According to DFT (r2SCAN), Cu<sub>2</sub>Pd<sub>3</sub>Zr<sub>2</sub> (C2/m, No. 12) has an energy above the convex hull of 54 meV atom⁻¹, an atomization energy per atom of 5.04 eV per atom, a total DOS at the Fermi energy of 0.42 per eV per atom, a bare electronic specific heat coefficient γ of 6.86 mJ/(mol K²) and a density of 9.46 g/cm^3.
According to DFT (r2SCAN), ZrY<sub>2</sub>CaAs<sub>4</sub> (P2/m, No. 10) has an energy above the convex hull of 47 meV atom⁻¹, an atomization energy per atom of 5.00 eV per atom, a total DOS at the Fermi energy of 0.12 per eV per atom, a bare electronic specific heat coefficient γ of 2.24 mJ/(mol K²) and a density of 5.33 g/cm^3.
According to DFT (r2SCAN), Fe<sub>5</sub>SiB<sub>2</sub> (I4/mcm, No. 140) has a constant-volume heat capacity at 50 K of 15.2 J/(mol K), a constant-volume heat capacity at 100 K of 64.8 J/(mol K), a constant-volume heat capacity at 200 K of 131.2 J/(mol K), a constant-volume heat capacity at 298 K of 160.8 J/(mol K), a constant-volume heat capacity at 600 K of 188.0 J/(mol K) and a constant-volume heat capacity at 1000 K of 195.2 J/(mol K).
According to PBEsol+DMFT, Fe7Ni3 (C2/m) has a Sommerfeld coefficient of 196.1 mJ/(mol K²).
According to DFT (PBEsol), ordered Ge<sub>0.75</sub>Si<sub>0.25</sub>O<sub>2</sub> (Pmmm, No. 47) has a lowest zone-centre optic mode frequency (negative when imaginary) of 141.3 cm⁻¹, an average linear CTE at room temperature of 5.160 10⁻⁶/K, a Grüneisen parameter at room temperature of 1.210, an isobaric heat capacity C<sub>p</sub> at room temperature of 50.16 J/(mol K) and an entropy at 298.15 K of 38.67 J/(mol K).
At the PBEsol+DMFT level, ZnRuZr<sub>2</sub> (P4/mmm, No. 123) shows a Sommerfeld coefficient of 4.580 mJ/(mol K²).
At the DFT (r2SCAN) level, Sn<sub>2</sub>Ag<sub>3</sub>La (C2/m, No. 12) shows an energy above the convex hull of 35 meV atom⁻¹, an atomization energy per atom of 3.54 eV per atom, a total DOS at the Fermi energy of 0.29 per eV per atom, a bare electronic specific heat coefficient γ of 4.02 mJ/(mol K²), a density of 8.36 g/cm^3 and an E<sub>form</sub> (SOC) of -0.361 eV per atom.
According to PBEsol+DMFT, Au<sub>5</sub>Nb (Cmmm, No. 65) has a Sommerfeld coefficient of 20.298 mJ/(mol K²).
According to DFT (r2SCAN), ZnPtIrZr (I-4m2, No. 119) has an energy above the convex hull of 0.0 meV atom⁻¹, an atomization energy per atom of 5.85 eV per atom, a total DOS at the Fermi energy of 0.29 per eV per atom, a bare electronic specific heat coefficient γ of 2.72 mJ/(mol K²), a density of 14.21 g/cm^3 and an E<sub>form</sub> (SOC) of -0.840 eV per atom.
At the DFT (r2SCAN) level, Cu<sub>5</sub>MnGe<sub>2</sub> (P4/mmm, No. 123) shows an energy above the convex hull of 57 meV atom⁻¹, an atomization energy per atom of 3.79 eV per atom, a total DOS at the Fermi energy of 0.29 per eV per atom, a bare electronic specific heat coefficient γ of 5.52 mJ/(mol K²) and a density of 8.43 g/cm^3.
According to DFT (r2SCAN), SnTiRh<sub>2</sub> (I4/mmm, No. 139) has an energy above the convex hull of 0.0 meV atom⁻¹, an atomization energy per atom of 5.49 eV per atom, a total DOS at the Fermi energy of 0.38 per eV per atom, a bare electronic specific heat coefficient γ of 3.60 mJ/(mol K²), a density of 9.96 g/cm^3 and an E<sub>form</sub> (SOC) of -0.780 eV per atom.
At the PBEsol+DMFT level, Ca2Rh2Zn (Immm) shows a Sommerfeld coefficient of 4.875 mJ/(mol K²).
At the DFT (r2SCAN) level, Fe<sub>5</sub>Si (Cmmm, No. 65) shows an energy above the convex hull of 35 meV atom⁻¹, an atomization energy per atom of 4.79 eV per atom, a total DOS at the Fermi energy of 0.63 per eV per atom, a bare electronic specific heat coefficient γ of 8.94 mJ/(mol K²) and a density of 7.36 g/cm^3.
According to r2SCAN+U, huntite-type neodymium iron borate (NdFe3(BO3)4) has a vibrational entropy at 50 K of 18 J/(mol K), a vibrational entropy at 100 K of 68 J/(mol K), a vibrational entropy at 200 K of 192 J/(mol K), a vibrational entropy at 298 K of 304 J/(mol K), a vibrational entropy at 600 K of 566 J/(mol K) and a vibrational entropy at 1000 K of 794 J/(mol K).
At the PBEsol+DMFT level, Ti2FeIr (Fm-3m) shows a Sommerfeld coefficient of 22.256 mJ/(mol K²).
At the DFT (r2SCAN) level, CuZrHfSi<sub>4</sub> (Cmcm, No. 63) shows an energy above the convex hull of 7 meV atom⁻¹, an atomization energy per atom of 5.50 eV per atom, a total DOS at the Fermi energy of 0.25 per eV per atom, a bare electronic specific heat coefficient γ of 4.20 mJ/(mol K²), a density of 6.71 g/cm^3 and an E<sub>form</sub> (SOC) of -0.558 eV per atom.
According to r2SCAN+rVV10, K4Ac3PaS8 (R-3m, rhombohedral) has an energy above the convex hull of 44 meV atom⁻¹, an atomization energy per atom of 4.97 eV per atom, a total DOS at the Fermi energy of 0.27 per eV per atom, a bare electronic specific heat coefficient γ of 10.1 mJ/(mol K²), a density of 4.65 g/cm^3 and an E<sub>form</sub> (SOC) of -2.046 eV per atom.
At the DFT (r2SCAN) level, Sn<sub>2</sub>Cd<sub>2</sub>EuSr (P3m1, No. 156) shows an energy above the convex hull of 3 meV atom⁻¹, an atomization energy per atom of 2.74 eV per atom, a total DOS at the Fermi energy of 0.11 per eV per atom, a bare electronic specific heat coefficient γ of 1.50 mJ/(mol K²), a density of 6.81 g/cm^3 and an E<sub>form</sub> (SOC) of -0.636 eV per atom.
At the DFT (r2SCAN) level, UBiSrO<sub>2</sub> (I4mm, No. 107) shows an energy above the convex hull of 52 meV atom⁻¹, an atomization energy per atom of 5.61 eV per atom, a total DOS at the Fermi energy of 0.31 per eV per atom, a bare electronic specific heat coefficient γ of 3.65 mJ/(mol K²), a density of 8.54 g/cm^3 and an E<sub>form</sub> (SOC) of -2.590 eV per atom.
According to DFT (r2SCAN), Cd<sub>2</sub>Ag<sub>3</sub>Sr (P6/mmm, No. 191) has an energy above the convex hull of 2 meV atom⁻¹, an atomization energy per atom of 2.32 eV per atom, a total DOS at the Fermi energy of 0.33 per eV per atom, a bare electronic specific heat coefficient γ of 4.74 mJ/(mol K²) and a density of 7.71 g/cm^3.
At the DFT (r2SCAN) level, PtGeSe (P2<sub>1</sub>/c, No. 14) shows an energy above the convex hull of 22 meV atom⁻¹, an atomization energy per atom of 4.62 eV per atom, a total DOS at the Fermi energy of 0.005 per eV per atom, a bare electronic specific heat coefficient γ of 0.033 mJ/(mol K²), a density of 9.98 g/cm^3 and an E<sub>form</sub> (SOC) of -0.580 eV per atom. When PtGeSe (Pca21) is measured, the density is 10.57 g/cm³ (X-ray density).
At the DFT (r2SCAN) level, Sc3NiRh2Sn3 (P-62m) shows an energy above the convex hull of 0.0 meV atom⁻¹, an atomization energy per atom of 4.99 eV per atom, a total DOS at the Fermi energy of 0.27 per eV per atom, a bare electronic specific heat coefficient γ of 5.76 mJ/(mol K²), a density of 7.68 g/cm^3 and an E<sub>form</sub> (SOC) of -0.837 eV per atom.
At the DFT (r2SCAN) level, Cr2Ni5Rh2 (C2/m) shows an energy above the convex hull of 86 meV atom⁻¹, an atomization energy per atom of 4.55 eV per atom, a total DOS at the Fermi energy of 1.10 per eV per atom, a bare electronic specific heat coefficient γ of 23.40 mJ/(mol K²) and a density of 9.45 g/cm^3.
At the DFT (r2SCAN) level, Ni<sub>2</sub>USi<sub>2</sub> (I4/mmm, No. 139) shows an energy above the convex hull of 0.0 meV atom⁻¹, an atomization energy per atom of 5.52 eV per atom, a total DOS at the Fermi energy of 0.56 per eV per atom, a bare electronic specific heat coefficient γ of 6.60 mJ/(mol K²), a density of 9.15 g/cm^3 and an E<sub>form</sub> (SOC) of -0.708 eV per atom. Measurements on it find a Sommerfeld coefficient of 22 mJ/(mol K²) (ThCr2Si2 type).
According to PBEsol+DMFT, ZnNi<sub>2</sub>Co (R-3m, No. 166) has a Sommerfeld coefficient of 53.32 mJ/(mol K²).
According to PBEsol+DMFT, NiPt<sub>2</sub>Si<sub>3</sub> (R3m, No. 160) has a Sommerfeld coefficient of 6.024 mJ/(mol K²).
At the DFT (r2SCAN) level, PtYRa<sub>2</sub>O<sub>6</sub> (Fm-3m, No. 225) shows an energy above the convex hull of 0.0 meV atom⁻¹, an atomization energy per atom of 5.41 eV per atom, a total DOS at the Fermi energy of 0.54 per eV per atom, a bare electronic specific heat coefficient γ of 12.8 mJ/(mol K²), a density of 9.15 g/cm^3 and an E<sub>form</sub> (SOC) of -2.453 eV per atom.
According to r2SCAN, harmonic, Zn<sub>2</sub>Cu<sub>3</sub>Ca (P6/mmm, No. 191) has an upper edge divided by lower edge of the lowest-frequency gap in the r2SCAN phonon spectrum (set to 1 without a gap) of 1, an E<sub>ZPE</sub> (r2SCAN) of 27.9 meV atom⁻¹ and a phonon entropy at 298 K calculated with r2SCAN of 212.4 J/(mol K).
According to DFT (r2SCAN), Al<sub>6</sub>Ag<sub>6</sub>Sr (Immm, No. 71) has an energy above the convex hull of 17 meV atom⁻¹, an atomization energy per atom of 3.27 eV per atom, a total DOS at the Fermi energy of 0.24 per eV per atom, a bare electronic specific heat coefficient γ of 7.4 mJ/(mol K²) and a density of 6.37 g/cm^3.
At the DFT (r2SCAN) level, SrAl<sub>2</sub>O<sub>4</sub> (strontium monoaluminate) (P6<sub>3</sub>, No. 173) shows an equilibrium volume at room temperature of 13.87 Å³ per atom, a crystal density (300 K) of 3.52 g/cm^3, a bulk modulus without zero-point or thermal effects of 87 GPa, a modulus of hydrostatic compression at a temperature of 0 K of 85 GPa, a modulus of hydrostatic compression at a temperature of 300 K of 84 GPa and a heat capacity C<sub>p</sub> at room temperature of 122.5 J/(mol K). As measured, SrAl2O4 (P63) has a volume of 13.96 Å³/atom (diffraction). As measured, SrAl2O4 (P21) has a heat capacity of 119.03 J/(mol K) (298 K).
According to DFT (r2SCAN), PdCo<sub>2</sub>V (R-3m, No. 166) has an energy above the convex hull of 85 meV atom⁻¹, an atomization energy per atom of 4.63 eV per atom, a total DOS at the Fermi energy of 0.58 per eV per atom, a bare electronic specific heat coefficient γ of 5.44 mJ/(mol K²) and a density of 9.28 g/cm^3.
According to DFT (r2SCAN), MgY<sub>4</sub>Se<sub>5</sub> (I4/m, No. 87) has an energy above the convex hull of 83 meV atom⁻¹, an atomization energy per atom of 4.95 eV per atom, a total DOS at the Fermi energy of 0.40 per eV per atom, a bare electronic specific heat coefficient γ of 9.5 mJ/(mol K²) and a density of 5.51 g/cm^3.